Calculated properties

Compound, Symmetry, Case, Functional, Remark, Volume per atom [Å³/atom], experiment
Nb6Al2C, I4/mmm, -, DFT-PBEsol, -, 16.1, -
NbPt6Sn, P4/mmm, -, DFT-r2SCAN, -, 16.0, -
HfPd8, I4/mmm, -, MACE-MPA-0 (machine-learned potential), -, 15.9, -
CdSe, P3_121, -, PET-MAD-S 1.6 (machine-learned potential), -, 25.5, CdSe (P63mc): volume 28.05 Å³/atom (diffraction)
LiAuAl, P63/mmc, -, DFT-r2SCAN, -, 15.7, -
LaCoIn5, P4/mmm, -, SCAN+rVV10, -, 22.9, -
LiCuSbO4, Imma, -, r²SCAN+U, -, 11.4, -
LiTiO(AsO4), P2_1/c, -, r²SCAN+rVV10, -, 11.7, -
NdRuSiF, P4/nmm, -, DFT-r2SCAN, -, 17.1, -
Cs2Zn2AsSb, P-6m2, -, DFT-PBEsol, -, 32.8, -
Au6In2Ga, P-3m1, -, DFT-r2SCAN, -, 21.2, -
ZrSe3, P21/m, -2% uniaxial strain along [010], optPBE-vdW, -, 24.9, unstrained ZrSe3 (P21/m): volume 23.74 Å³/atom (diffraction)
InGa2AlP4, I-42m, -, DFT-r2SCAN, -, 21.6, -
TiNb5In2, I4/mmm, -, PET-OMAD-S (machine-learned potential), -, 18.2, -
Rb2UTe4, I4/mmm, -, r²SCAN+rVV10, -, 44.2, -
Sc4Mn2Fe2Si3Ge, Pm, -1.5% biaxial strain in the (010) plane, MACE-MPA-0 (machine-learned potential), doubtful: it relaxed to a cell whose proportions differ from the given one's by over 8%, 15.2, -
Al3P2As, P3m1, under an applied pressure of 2 GPa, optB88-vdW, -, 21.1, -
W8Al3B, P422, -, DFT-HSE06, -, 14.4, -
Ag4Cd2Si2SeSTe6, P1, -, DFT-r2SCAN, -, 29.5, -
Rh3Ag2Sb, P-3m1, +1.2% equibiaxial strain in (0001), DFT-r2SCAN, -, 16.0, -
1T-NbTe2, -, -, r²SCAN+rVV10, -, 27.2, NbTe2 (C2/m): volume 26.20 Å³/atom (diffraction)
SrMg2PtAu, I4mm, -, DFT-r2SCAN, -, 22.6, -
Zn16Ge15BiSb31Po, P1, -, HSEsol, -, 28.3, -
Ga4BPAs4, Imm2, -1% biaxial strain in the (100) plane, vdW-DF3-opt2, -, 20.3, -
Ti2Rh4Ni2B, I4/mmm, +1% [110] uniaxial strain, MACE-MPA-0 (machine-learned potential), -, 13.0, -
CsAc(TeO3)2, C2/c, -, DFT-r2SCAN, -, 20.9, -
Na2SiO3, Cmc21, -, AM05, -, 13.1, volume 12.58 Å³/atom (diffraction)
CaMn2P2, I4/mmm, -1% biaxial strain in the (001) plane, DFT-PBEsol, -, 14.2, -
CoThCl6, P2_1/c, -, r²SCAN+U, -, 27.4, -
Y2CuAl3, Cm, -, DFT-r2SCAN, -, 20.3, -
ZrRh2Zn, Fm-3m, -, AM05, -, 15.1, -
TiRh2Ga, Fm-3m, -, DFT (LDA), -, 13.6, -